Calculated properties

## LiGaS2 (I-42d)
MACE-MPA-0 (machine-learned potential) results
formation energy: -1.04 eV per atom

## Pd(001) deposited on β-gallia-structured Ga2O3(010)
r2SCAN+rVV10 results
remark: this method failed a lab check: a work of adhesion's change between two substrates
work of separation: 1.83 J/m²
work of adhesion (at most twice the metal's surface energy): 1.83 J/m²
contact angle: 97 degrees

## MnPd2Au (Fm-3m)
r2SCAN+SOC results
orbital moments (spins along c, Au): 0.025 μB

## Sr2SBr2 (R-3m)
rev-vdW-DF2 results
theoretical smallest direct gap: 3.906 eV

## PdAg4Au7 (P-1)
r²SCAN results
field gradient Vzz (Pd): 1.14 ×10²¹ V/m²
field gradient's asymmetry (Pd): 0.45
quadrupole coupling size (Pd): 18.1 MHz
highest NQR line (Pd): 5.24 MHz

## KNiAl2(PO4)3·2H2O (C2/c)
r2SCAN+U results
effective density of valence states at 300 K: 4.2e+20 per cm³
distance to the next valence band of its spin: 0.00 eV
distance to the valence top of the other spin: 0.08 eV

## CdHg6S7 (R3m)
GGA-PBEsol results
bulk modulus: 60 GPa

## cubic Ge(110)/cubic GaP(110) stack
r2SCAN+rVV10 with HSE06 band edges results
valence offset (film less substrate): 1.23 eV
experiment: the interface of Ge with GaP: valence band offset 0.8 eV (in size, (110) face, amorphous Ge on GaP(110), photoemission)

## ordered Zr0.5Ti0.5O2 (I41md), under 9 GPa
revTPSS results
theoretical band gap: 2.47 eV
experiment: Zr0.5Ti0.5O2 (alloy, Pbcn) at ambient pressure: band gap 3.65 eV (diffuse reflectance at room temperature)

## Pt6HfGe4 (P-6m2)
vdW-DF-cx results
volume: 16.3 Å³ per atom

## anatase TiO2, vacancy-assisted diffusion of substitutional In on Ti sites, charge state -5
HSE06 results
remark: The guest and the vacancy have formal charges of one sign, so they may repel, and be kept together only by the definition
migration barrier (along [0 1 0]): 2.24 eV
top of the highest hop in which the guest moves: 2.01 eV

## Ni2Te3 (R-3c)
r²SCAN results
elastic constant (C11): 138 GPa
elastic constant (C12): 55.0 GPa
elastic constant (C13): 71.1 GPa
elastic constant (C33): 90.1 GPa
elastic constant (C44): 30.9 GPa
elastic constant (C14): 0.5 GPa

## Sr2CoB10 (Pbam)
r²SCAN results
elastic constant (C44): 122 GPa
elastic constant (C55): 124 GPa
elastic constant (C66): 186 GPa

## B3 AlSb(110)/skutterudite CoSb3(110) stack
r2SCAN+rVV10 with HSE06 band edges results
valence offset (film less substrate): -0.52 eV

## wurtzite GaN (P63mc), B on Ga's site next to interstitial N
HSE06 results
transition level above valence band (+3/+2): 0.25 eV
transition level below conduction band (+3/+2): 2.95 eV
transition level above valence band (+2/+1): 0.90 eV
transition level below conduction band (+2/+1): 2.30 eV
transition level above valence band (+1/0): 1.48 eV
transition level below conduction band (+1/0): 1.72 eV

## Sc4InAl (P-6m2), +3% shear strain between [0001] and [1-100]
HSE06 results
lowest optical phonon at the zone centre (negative if imaginary): 82.24 cm⁻¹